Computed values

Task: estimate the HSE06+D3 result for InLiO2 [I4_1/amd].
Answer: theoretical bandgap 3.62 eV
In the lab, it shows an optical gap of 4.0 eV (from a Tauc plot, at an unstated temperature, by diffuse reflectance, on a powder).

Q: What does HSE06 hybrid DFT give for YMgCrS4 [Imma]?
A: The theoretical bandgap is 2.37 eV.

Q: What does HSE06 hybrid DFT give for Zn2Cd3TeS4 [Imm2]?
A: The theoretical bandgap is 1.31 eV.

Q: What does TASK give for M'-LuTaO4 [P2/c]?
A: The theoretical bandgap is 5.21 eV.

Q: What does HISS give for AlPt3 [P-6m2] (same cell size and shape as Au3Al)?
A: The theoretical bandgap is 0.00 eV.

Task: estimate the r2SCAN+rVV10 result for InYSrBr6 [P-31c].
Answer: theoretical bandgap 3.19 eV

Q: What does r2SCAN meta-GGA give for CeNiZn [P-62m]?
A: The theoretical bandgap is 0.00 eV.

Task: estimate the CAM-B3LYP result for In2La2BaSe7 [Pbam] (r2SCAN+rVV10 optimized structure).
Answer: theoretical bandgap 3.98 eV

Q: What does HSE06 hybrid DFT give for AgLiCl4 [C2/c]?
A: The theoretical bandgap is 1.66 eV.

Q: What does r2SCAN meta-GGA give for SnBe2GeSb4 [I-4]?
A: The theoretical bandgap is 0.24 eV.

Q: What does r2SCAN+rVV10 give for C4H3NO3 [P2_1/c]?
A: The theoretical bandgap is 3.35 eV.

Q: What does rSCAN give for Mg3ZnO4 [R-3m]?
A: The theoretical bandgap is 4.15 eV.